Calculated properties

r2SCAN+rVV10 gives orthorhombic Cl2 F2 Th1 in Pnma, #62 a bulk modulus B of 50 GPa. r2SCAN gives orthorhombic Li1 N3 Si2 in Cmc2$_1$, #36 a theoretical band gap of 5.75 eV. When Li1 N3 Si2 (Cmc21) is measured, the optical gap is 6.4 eV (the energy of exciton creation, at an unstated temperature, by diffuse reflectance). r2SCAN predicts that orthorhombic KGaH$_4$ (potassium tetrahydrogallate) in Pnma, #62 has a formation energy per atom of -0.26 eV/atom. r2SCAN+rVV10 gives monoclinic Al3 As1 O6 in P2$_1$/m, #11 a density ρ of 3.99 g/cm3, a decomposition energy ΔE$_d$ (compound minus competing phases) of 69 meV/atom and a cohesive energy of 5.93 eV/atom. r2SCAN+rVV10 predicts that antiperovskite Mg$_3$BiN has a net magnetic moment μ of 0.00 μB/atom. EAM (force field) gives hexagonal Cu5 W1 in P6$_3$22, #182 (+1.8% [1$\bar{1}$00]/[11$\bar{2}$0] shear strain) an energy relative to the unstrained structure of -11.07 meV/atom and a τ$_{shear}$ of -3.726 GPa. vdW-DF2 predicts that rhombohedral In1 N2 Sc1 in R$\bar{3}$m, #166 has a frequency of the lowest Γ-point optical mode (negative values denote imaginary frequencies) of 108.7 1/cm. PBEsol+D3(BJ) predicts that neutral Li at an interstitial site in 2H-copper(I) gallium oxide (pure-element reservoirs, 32-atom supercell) (remark: doubtful: it includes the strain energy of another functional's geometry) has an E$_{form}$ of 0.38 eV. PBEsol predicts that alpha-quartz silicon(IV) oxide in P3$_1$21, #152 (at a pressure of 4 GPa) has a frequency of the lowest Γ-point optical mode (negative values denote imaginary frequencies) of 140.6 1/cm, an isotropic average of the lattice thermal conductivity tensor at 300 K of 10.09 W/(m K), a κ$_L$ (⊥ c, 300 K) of 6.939 W/(m K), a lattice thermal conductivity in the c direction at 300 K of 16.39 W/(m K) and an average κ$_L$ at 300 K (isotopically pure) of 10.12 W/(m K). In the lab, SiO2 (P3221) at ambient pressure shows a thermal conductivity of 7.2 W/(m K) (in the basal plane, 295 K, lock-in micro-thermography). In the lab, SiO2 (quartz, P3121) at ambient pressure shows a thermal conductivity of 8.8 W/(m K) (283 K, soil constituent) and a thermal conductivity of 13 W/(m K) (single crystal, along c, 298 K). HSE06 predicts that tetragonal Cu1 Ir1 Sn2 Ti2 in I$\bar{4}$2d, #122 has a theoretical band gap of 0.37 eV. PBE predicts that tetragonal Al3 As2 Sb1 in I$\bar{4}$m2, #119 (remark: doubtful) has a m$_e$* of 0.14 m_e. PBE gives hexagonal Be1 C1 Sc1 in P6$_3$/mmc, #194 a density ρ of 3.59 g/cm3, a decomposition energy ΔE$_d$ (compound minus competing phases) of -86 meV/atom, a cohesive energy of 5.69 eV/atom and a DOS at the Fermi level of 0.38 per eV per atom. r2SCAN gives Cu3CdZnIn in P63mc a formation energy per atom of -0.07 eV/atom. PBEsol predicts that an ultrathin sheet of Bi1 Sb1 Te3 has an ionisation energy of 5.15 eV. r2SCAN+rVV10 gives triclinic Cu2 Mg1 O4 in P$\bar{1}$, #2 a volume per atom of 10.8 Å^3/atom. HSE06 predicts that tetragonal Mg1 Rb1 Sb1 in P4/nmm, #129 has a theoretical min. direct gap of 1.70 eV. r2SCAN gives tetragonal Ba1 N4 Na2 Ti2 in I4$_1$/acd, #142 a net magnetic moment μ of 0.00 μB/atom. r2SCAN gives KLiZn2As2 in P-3m1 a density ρ of 4.30 g/cm3, a decomposition energy ΔE$_d$ (compound minus competing phases) of 36 meV/atom and a cohesive energy of 2.43 eV/atom. PBEsol predicts that NaNCO in R3m (at 8 GPa) has a volume per atom of 11.6 Å^3/atom. Experiment gives NaNCO (R3m) at ambient pressure a volume of 13.93 Å³/atom (diffraction). LDA gives tetragonal Ge2 Ta1 Ti1 in P4/mmm, #123 a resistivity–mean free path product in the basal plane of 13.02 10⁻¹⁶ Ω m² and a bulk resistivity × MFP, c direction of 11.75 10⁻¹⁶ Ω m². DD-r2SCANH with spin-orbit coupling predicts that trigonal Ga4 Mg3 S5 Se4 in P$\bar{3}$m1, #164 has a theoretical band gap of 2.90 eV. PBEsol gives TlCuThTe3 in Cmcm a net magnetic moment μ of 0.00 μB/atom. PET-OMat-S (machine-learned potential) gives CaF2-type nickel disilicide (-0.75% [001] uniaxial strain) an energy relative to the unstrained structure of 0.187 meV/atom and a uniaxial tensile stress (negative in compression) of -0.605 GPa. r2SCAN gives Mn2Ni4InSn in R-3m a formation energy per atom of -0.23 eV/atom.